DFT results

hybrid DFT (HSE06) gives Cr3 Cu2 S8 Ta1 (R$\bar{3}$m) a calculated E$_{g}$ of 0.51 eV.

hybrid DFT (HSE06) predicts that H1 N1 Na2 O3 S1 (Pccn) has a calculated E$_{g}$ of 5.57 eV.

rVV10 predicts that YFBr2 (Immm) has a calculated E$_{g}$ of 3.30 eV.

GW (G₀W₀@r2SCAN) predicts that Nb2 O5 (C2) has a calculated E$_{g}$ of 3.18 eV. As measured, Nb2 O5 (orthorhombic, Pbam) has a band gap of 3.5 eV.

rSCAN gives Al1 Cu2 In1 Se4 (I$\bar{4}$) a calculated E$_{g}$ of 0.69 eV.

hybrid DFT (HSE06) predicts that Br1 Cl1 P2 Sr4 (P2/m) has a calculated E$_{g}$ of 2.17 eV.

DFT (PBEsol) gives GeSe3 (P21/m) (+1.6% biaxial strain in the (001) plane) a calculated E$_{g}$ of 0.00 eV. Experimentally, GeSe3 (amorphous) has an optical gap of 2.09 eV (film, PECVD, as-deposited, contains hydrogen, Tauc plot).

hybrid DFT (HSE06) predicts that Fr1 H4 P1 (Cmcm) has a calculated E$_{g}$ of 3.24 eV.

DFT (r2SCAN) gives Fe1 Ga1 V2 (Ama2) a calculated E$_{g}$ of 0.00 eV.

r2SCAN+rVV10 gives N2 O2 S4 (P$\bar{1}$) a calculated E$_{g}$ of 2.10 eV.

HSEsol predicts that rhombohedral Sb$_{2}$Te$_{3}$ (shear strain of +1.2% between the [11$\bar{2}$0] and [0001] directions) has a calculated E$_{g}$ of 0.38 eV. Experimentally, unstrained Sb2Te3 (rhombohedral, R-3m) has a band gap of 0.3 eV.

DD-RSH-CAM gives chalcopyrite CdGeP$_{2}$ (I$\bar{4}$2d) (-1% [001] uniaxial strain) a calculated E$_{g}$ of 1.65 eV. As measured, CdGeP2 (chalcopyrite, I-42d) has a band gap of 1.8 eV (77 K, direct, band-band peak, E parallel to c, undoped, photoluminescence).

hybrid DFT (HSE06) gives CsGdCr2O8 (P-3m1) a calculated E$_{g}$ of 4.05 eV.

hybrid DFT (HSE06) predicts that Cs2RbAs2Cl9 (P-3m1) has a calculated E$_{g}$ of 3.16 eV.

hybrid DFT (HSE06) predicts that O7 S2 Sr1 (P$\bar{1}$) has a calculated E$_{g}$ of 7.42 eV.

hybrid DFT (HSE06) gives Ca1 O3 Si1 (P2$_{1}$/c) a calculated E$_{g}$ of 6.74 eV.

HSE03 gives ZrTi3S8 (P2/m) a calculated E$_{g}$ of 0.61 eV.

hybrid DFT (HSE06) predicts that Ga4 In1 P1 Sb4 (R3m) has a calculated E$_{g}$ of 0.00 eV.

hybrid DFT (HSE06) gives Ag3 Pt5 (Amm2) ((001) in-plane biaxial strain of +0.5%) a calculated E$_{g}$ of 0.00 eV.

TPSS gives Au1 Mo1 Pt2 (P4/mmm) (fixed MoPt$_{2}$Cu cell) a calculated E$_{g}$ of 0.00 eV.

r2SCAN+D3(BJ) predicts that cubic CaF$_{2}$ (-2.25% [111] uniaxial strain, lateral dimensions fixed) has a calculated E$_{g}$ of 8.12 eV. As measured, unstrained CaF2 (Fm-3m) has a band gap of 12.0 eV.

mBEEF gives Al1 In1 P1 Sb1 (P2$_{1}$/m) a calculated E$_{g}$ of 0.00 eV.

hybrid DFT (HSE06) gives C1 N1 Zr2 (P3m1) (fixed Ti$_{2}$CN cell) a calculated E$_{g}$ of 0.00 eV.

hybrid DFT (HSE06) gives Cs1 K1 P2 Pt1 (Cmcm) a calculated E$_{g}$ of 1.49 eV.